First-principles data

DFT (LDA) run on HfW (P21/m), with the lattice vectors of TiW finished: electronic density of states near the Fermi level (within about 0.2 eV) = 0.904 states/eV per atom, mean Fermi velocity ⟨vF⟩ = 4.678 10⁵ m/s
r2SCAN+rVV10 run on CuKSeTe2Zr (Cmcm) finished: real part of the dielectric constant at a wavelength of 633 nm = 13, ε2 at 633 nm = 10
PET-OMat-S (machine-learned potential) run on stillwellite-type lead borophosphate, +2.4% equibiaxial strain in (10-10) finished: energy relative to the unstrained structure = 7.488 meV per atom, average in-plane normal stress (+ tensile, − compressive) = 3.929 GPa
r2SCAN+rVV10 run on La2GeP (Cmcm) finished: (ρλ)_max (worst transport axis) = 61.6 ×10⁻¹⁶ Ω m²
DFT-r2SCAN run on Cu2MoO4(O2) (P2/c) finished: mass density = 4.41 g/cm^3, energy relative to competing phases = 137 meV per atom, E_coh = 4.52 eV atom⁻¹
AM05 run on Ge3Si2C (P3m1) finished: electronic density of states near the Fermi level (within about 0.2 eV) = 0.133 states/eV per atom
r2SCAN+rVV10 shifted to the HSE06 gap run on Ge2Na3Se6U (C2/m) finished: long-wavelength refractive index = 2.93, ε∞ = 8.57, RI at 589 nm = 3.35, Δn(λ → ∞) = 0.471, birefringence Δn at 589 nm = 0.710, direct absorption onset at α = 1 μm⁻¹ = 1.64 eV
DFT-r2SCAN run on Ag3AuSe2 (R-3m) finished: mean atomic volume = 29.0 Å³ per atom; vs experimental value: Ag3AuSe2 (I4132): volume 20.52 Å³/atom (diffraction)
DFT-r2SCAN run on PSeTh (P4/nmm) finished: DOS(EF) = 0.20 per eV per atom
DFT-r2SCAN run on ZrTa2N (P4/nmm) finished: average on-site force constant of Zr = 202 N/m, average on-site force constant of Ta = 213 N/m, average on-site force constant of N = 193 N/m
DFT-r2SCAN run on HfRh8 (I4/mmm) finished: optical absorption per unit volume of a small spherical particle in water between 400 and 700 nm = 11 μm²/μm³, optical absorption per unit volume of a small spherical particle in water between 700 and 1350 nm = 2.1 μm²/μm³
r2SCAN+D3(BJ)-ATM run on CsAcTeSe (R3m) finished: formation energy = -1.93 eV atom⁻¹
DFT-r2SCAN run on AlFeIr2 (Fm-3m), iridium-193 Mössbauer spectra finished: Ir Mössbauer isomer shift with respect to iridium metal = -0.38 mm/s, Ir quadrupole splitting = 0.00 mm/s
DFT-PBEsol run on InScSe3Zn (Cmcm) finished: bulk modulus B0 = 34 GPa
DFT-r2SCAN run on Cr5S8 (C2/m), (20-1) surface, top layer half a layer of Cr, then 3 S finished: local magnetic moment of the topmost Cr atoms = 2.51 μB
DFT-HSE06 run on monoclinic zirconium(IV) oxide, complex formed by a F-on-O substitution and a N-on-O substitution (remark: F_O–N_O(+5) may not be converged) finished: total magnetic moment in charge state +5 = 1 μB
DFT-HSE06 run on AsAuS (Pca21) finished: calculated Eg (direct) = 1.18 eV, calculated band gap with SOC = 0.86 eV, calculated min. direct gap (incl. SOC) = 1.09 eV
DFT-r2SCAN run on LiSbO3 (lithium metaantimonate) (Pnna), for T = 300 K finished: median phonon mean free path for heat conduction = 31 nm, median group velocity of heat-carrying phonons = 3.3 km s⁻¹, median relaxation time of heat-carrying phonons = 8.0 ps
DFT-r2SCAN run on CPtTi3 (Imma) finished: DOS(EF) = 0.33 per eV per atom
r2SCAN+U run on CaFe3O12Si4 (C2) finished: Ca-site Vzz = -4.44 ×10²¹ V/m², EFG asymmetry parameter η at the Ca site = 0.84, size of the Ca NMR quadrupolar coupling CQ = 4.38 MHz, highest NQR transition frequency for Ca = 0.867 MHz
DFT-r2SCAN run on S4SiSr2 (P21/m) finished: mean atomic volume = 24.6 Å³ per atom
r2SCAN with HSE06 band edges run on BaCa2(CO3)2F2 (Cmcm), interstitial H, in the growth that favours it most finished: ΔEf(q = +1) with the Fermi energy at the VBM = -1.41 eV, ΔEf(q = -1) with the Fermi energy at the VBM = 6.12 eV
DFT-r2SCAN run on Cu2InMg2 (C2/m) finished: PDOS(EF) of copper 3d orbitals per eV per atom of Cu = 0.065, PDOS(EF) of indium 5s orbitals per eV per atom of In = 0.050, PDOS(EF) of indium 5p orbitals per eV per atom of In = 0.47
DFT-r2SCAN run on Cu2OSe (I-42d) finished: formation energy = -0.33 eV atom⁻¹
DFT-r2SCAN run on Ga2PdY (Cmcm) finished: ε″ (interband, 3 eV) = 10, ε″ (interband, 5 eV) = 9.5
DFT-HSE06 run on N6Sr (Fddd), neutral N vacancy (3-fold site), 56-atom supercell, N-rich conditions finished: E_form = 0.47 eV
DFT-r2SCAN run on AgScTiS4 (Imma) finished: shear elastic modulus = 26.0 GPa, Young's modulus = 70.3 GPa, Poisson ratio (ν) = 0.35, mass density = 3.78 g/cm^3, modulus of hydrostatic compression = 78.9 GPa, universal anisotropy index (5G_V/GR + KV/KR − 6) = 0.69
DFT-r2SCAN run on Mg3HgO4 (Pmn21), at 600 K finished: median phonon mean free path for heat conduction = 8.1 nm, median group velocity of heat-carrying phonons = 2.4 km s⁻¹, median relaxation time of heat-carrying phonons = 3.6 ps
r2SCAN+rVV10 run on BaCuLaS3 (Pnma) finished: formation energy = -2.02 eV atom⁻¹
r2SCAN+rVV10 run on SbTeU (P4/nmm) finished: avg. Im ε_inter for λ from 800 to 2500 nm = 18
SCAN0 run on In2ZrCl6 (P-31m) finished: calculated minimum direct energy gap = 3.965 eV
DFT-r2SCAN run on BaPb2IF5 (P4/nmm) finished: band gap pressure coefficient = 68.6 meV/GPa, calculated band-gap deformation potential dE_g/d ln V = -2.63 eV, modulus of hydrostatic compression = 38.4 GPa